Computed values

monoclinic Ag2BaSiTe2Se2 [C2] by r2SCAN+rVV10 and r2SCAN -> frequency of the strongest IR mode 415 cm-1, intensity of the strongest infrared line 321 km/mol, total intensity of the IR-active modes 1429 km/mol, largest ω_LO among the polar modes 426 cm-1
TaMnFeCo [F-43m] by r²SCAN -> 5d-projected electron count per Ta site in the occupied bands 4.1, centroid of the occupied Ta 5d PDOS (E_F = 0) -2.93 eV, 3d-projected electron count per Mn site in the occupied bands 5.7, centroid of the occupied Mn 3d PDOS (E_F = 0) -2.44 eV, 3d-projected electron count per Fe site in the occupied bands 7.0, centroid of the occupied Fe 3d PDOS (E_F = 0) -1.68 eV
cubic USi3 [Pm-3m] by r²SCAN -> mean atomic volume 16.3 Å^3/atom [experimental value: volume 16.44 Å³/atom (diffraction)]
PbHfGeO5 [C2/c] by r²SCAN -> m_h* along b 0.74 m_e, hole effective mass at 20° from the a* axis 1.1 m_e, effective hole mass along a direction tilted 20° from the c axis 2.4 m_e
monoclinic CrO2F2 [P21/c], n-type carriers by HSE06 with spin–orbit coupling (remark: The electrons are so heavy that they may hop rather than move in bands, which the calculation assumes) -> thermopower at 300 K for a doping level of 1e+18 cm⁻³ -782 uV/K, thermopower at 300 K for a doping level of 1e+19 cm⁻³ -584 uV/K, thermopower at 300 K for a doping level of 1e+20 cm⁻³ -386 uV/K, thermopower at 300 K for a doping level of 1e+21 cm⁻³ -188 uV/K
Cu2Hg0.75Mn0.25SiS4 [Pmn21], disordered solid solution by r²SCAN -> mean Hg–S NN distance 2.57 Å, mean Mn–S NN distance 2.44 Å
rhombohedral Al7P4Sb3 [R3], biaxially strained by -2% in the (11-20) plane by r²SCAN -> conduction-band effective mass 0.32 m_e
orthorhombic AuRh2Ta [Pmmn] by r²SCAN -> volume-normalized absorption cross section of a small nanosphere in water (400–700 nm) 9.3 μm²/μm³, volume-normalized absorption cross section of a small nanosphere in water (700–1350 nm) 3.9 μm²/μm³
monoclinic InAlSSe2 [Cc] by GGA-PBEsol -> enthalpy of formation -0.69 eV atom⁻¹
monoclinic TiLiKS3 [C2/c] by r²SCAN -> electron effective mass at 6° from [101] 1.1 m_e, electron effective mass at 4° from [10−1] 1.2 m_e
V6MoFe5 [Immm] by r²SCAN -> fractional change in magnetic moment per fractional change in volume 2.97, bulk modulus 120 GPa
orthorhombic CdHg2Te2S [Cmc21], Zn interstitial defect by r2SCAN+rVV10 -> change in the cell's net magnetic moment due to a single zinc interstitial 0.00 μ_B